Calculated properties

Cr1 Ga3 Mg2 S8 [R-3m] by r²SCAN shifted to the HSE06 gap → index of refraction at 589 nm for light polarized perpendicular to the c-axis 2.66, n_c(589 nm) 2.74
Li2FeCl4 [Cmmm] by r²SCAN+U → energy offset ΔE to the next same-spin valence band 0.57 eV
fcc Cu (111)/rhombohedral Ba3Nb2O8 (0001) by r²SCAN+rVV10 (remark: this method failed a lab check: work of separation) → work of separation 0.46 J/m^2
WMoSe4 [P-6m2], holes by HSE06 + spin-orbit coupling → thermopower S with 1e+18 carriers/cm³ at 600 K 578 uV/K, thermopower S with 1e+19 carriers/cm³ at 600 K 381 uV/K, thermopower S with 1e+20 carriers/cm³ at 600 K 191 uV/K, thermopower S with 1e+21 carriers/cm³ at 600 K 58 uV/K
Ba1 Co1 La2 O5 [Immm] by r2SCAN → mean atomic spin moment of cobalt including its induced spin density 2.92 Bohr magnetons
B5 Na3 O10 Sr1 [P-1] by r2SCAN → shortest B–O bond length 1.32 Å, shortest Na–O bond length 2.24 Å, shortest Sr–O bond length 2.46 Å
Hf1 Nb1 Ni1 Si2 [C2/m] by r2SCAN → shear elastic modulus 108 GPa, Young's modulus (Y) 273 GPa, Poisson's ratio 0.26, crystallographic density D_x 8.67 g/cm³, bulk modulus (K) 193 GPa, universal anisotropy factor A_U 0.19
KPrS2 [R-3m], at 600 K by r²SCAN+rVV10 → κ-weighted median phonon group velocity for transport along the least conductive direction 1.7 km s⁻¹, median phonon lifetime (heat-carrying modes, minimum-κ direction) 12 ps
tausonite (SrTiO3), oxygen vacancy (Vac_O) diffusion, ion charge: -2, path: the easiest by r²SCAN on a learned potential's paths → activation barrier for hopping 0.49 eV
C33H20 [I-4] by r²SCAN+rVV10 → m_e* in the ab plane 22 m0, electron effective mass along c 1.9 m0
O9 Te2 V2 [P21/c] by HSE06 → calculated electronic band gap 3.2 eV; vs lab value: O9 Te2 V2 (Fdd2): band gap = 2.0 eV (single crystal, absorption edge)
SrPdAuAs2 [P4/nmm] by r2SCAN (remark: metallic, and in good metals electrons carry most of the heat) → B/G 3.36, longitudinal elastic wave velocity (v_l) 3.81 km s⁻¹, transverse elastic wave velocity v_t 1.76 km s⁻¹, v_m 1.98 km s⁻¹, Debye temp. 214 K, theoretical minimum κ_L 0.54 W/m-K
Co1 In1 Ni1 Sb1 [Pmma], biaxially strained by +1.5% in the (100) plane by PBEsol+DMFT → long-time d-shell moment in the paramagnet (maximum over sites) 0.556 Bohr magnetons, largest equal-time local magnetic moment of any d shell 1.461 Bohr magnetons, quasiparticle mass renormalization 1.925
Zr2N2S [P-3m1] by HSE06 + spin-orbit coupling → undoped electrical conductivity over relaxation time along the a axis at 900 K 0.00079 ×10¹⁸ per Ω m s, σ_c/τ (undoped, 900 K) 0.00063 ×10¹⁸ per Ω m s
V2O3 [C2/c] by r²SCAN+U → shear elastic modulus 97.6 GPa, Young's modulus (Y) 255 GPa, Poisson's ratio 0.30, crystallographic density D_x 4.91 g/cm³, bulk modulus (K) 215 GPa, universal anisotropy factor A_U 0.18; vs lab value: V2O3 (R-3c): density = 4.87 g/cm³ (293 K); V2O3 (karelianite, R-3c): bulk modulus = 171 GPa (isothermal, pressure derivative assumed 4, high-pressure XRD); V2O3 (α-Al2O3 type (trigonal), R-3c): shear modulus = 81.2 GPa (single crystal, 298 K, Hill average, ultrasonic pulse), Poisson's ratio = 0.294 (single crystal, 298 K, Hill average, ultrasonic pulse)
Ba2 Mg1 P2 [Cmc21] by PBEsol (remark: doubtful) → ε_∞ (isotropic average) 8.987, average lattice thermal conductivity at room temperature 2.759 W/m-K, directionally averaged lattice thermal conductivity at room temperature without isotope scattering 2.784 W/m-K, static refractive index n(0) averaged over directions 2.998
Ce3 Ge1 Na1 S7 [P63] by r2SCAN → absolute value of the nuclear quadrupole coupling constant of germanium 9.86 MHz, highest pure quadrupole resonance frequency of germanium 1.64 MHz
Co3OF5 [P-1] by r²SCAN+U → 11 component of the elastic stiffness tensor in Voigt notation 136 GPa, 12 component of the elastic stiffness tensor in Voigt notation 111 GPa, 13 component of the elastic stiffness tensor in Voigt notation 105 GPa, 22 component of the elastic stiffness tensor in Voigt notation 170 GPa, 23 component of the elastic stiffness tensor in Voigt notation 89.7 GPa, 33 component of the elastic stiffness tensor in Voigt notation 198 GPa
SrCeAgSe2S [Cmcm] by r²SCAN+rVV10 → EFG V_zz (Se) 11.8 ×10²¹ V/m², quadrupole asymmetry parameter for selenium 0.07, EFG V_zz (S) -5.05 ×10²¹ V/m², quadrupole asymmetry parameter for sulfur 0.94, absolute value of the nuclear quadrupole coupling constant of sulfur 8.47 MHz, highest pure quadrupole resonance frequency of sulfur 4.82 MHz
C8H24MnN2Se10Sn4 [I-4] by r²SCAN+rVV10 → 16 component of the elastic stiffness tensor in Voigt notation 0.8 GPa
Mn1 S5 Sr2 Zr1 [Cmc21], at a temperature of 300 K by r2SCAN → κ-weighted median phonon group velocity for transport along the least conductive direction 1.6 km s⁻¹, median phonon lifetime (heat-carrying modes, minimum-κ direction) 12 ps
Zn7P10 [Fdd2], self-trapped electron by r2SCAN (remark: no self-trapped carrier was found) → stabilisation energy of the self-trapped state 0.00 eV
Al2 Ru1 [Fddd], uniaxial strain ε = +1.5% along [010] by GW (G₀W₀@HSE06) → calculated electronic band gap 1.1 eV; vs lab value: unstrained Al2 Ru1 (Fddd): band gap = 0.3 eV (polycrystal, 95% dense, Arrhenius fit of resistivity above 500 K)
At1 Ba1 F5 Pb2 [P4/nmm] by r2SCAN → V/N 21 Å³/atom
Sr2Te3O8 [C2/c], holes by HSE06 + spin-orbit coupling (remark: The holes are so heavy that they may hop rather than move in bands, which the calculation assumes) → highest power factor normalised by the relaxation time at room temperature 3.8 ×10¹⁰ W/(m K² s)
Th2Ni17-type Gd2Zn17 by r2SCAN → Gd 5d partial density of states at the Fermi level per eV per Gd atom 0.67, Gd 4f partial density of states at the Fermi level per eV per Gd atom 0.036, Zn 3d partial density of states at the Fermi level per eV per Zn atom 0.006
AuBiOSe [P4/nmm] by HSE06+D3(BJ) → m_e* 0.22 m0
C1 N5 Ta5 W1 [Pm], substitutional fluorine impurity at the nitrogen site (site 1 of 5), substituted fraction x = 1/10 by PBEsol → ΔE_sub 1.9 eV
Mo1 Si2(011) slab [Cccm] by r2SCAN → surface formation energy 2.2 J/m^2
Lu1 O4 W1(010) slab [P2/c], top layer 2 O, then Lu, from the bulk band edges by r²SCAN+U → surface EA 4.1 eV
DyCuO3 [Pnma] by r²SCAN+U (remark: 4f levels left out) → calculated electronic band gap 1.1 eV
C6H14N4O8S2 [Cc] by r²SCAN+rVV10 → m_e* (DOS) 9.8 m0, N_c at room temperature 7.7e+20 cm⁻³, energy of the next conduction band above the lowest one 0.00 eV, effective mass of a hole (m*_h) 19 m0, DOS effective mass m*_DOS (holes) 14 m0, effective density of states for holes at room temperature 1.3e+21 cm⁻³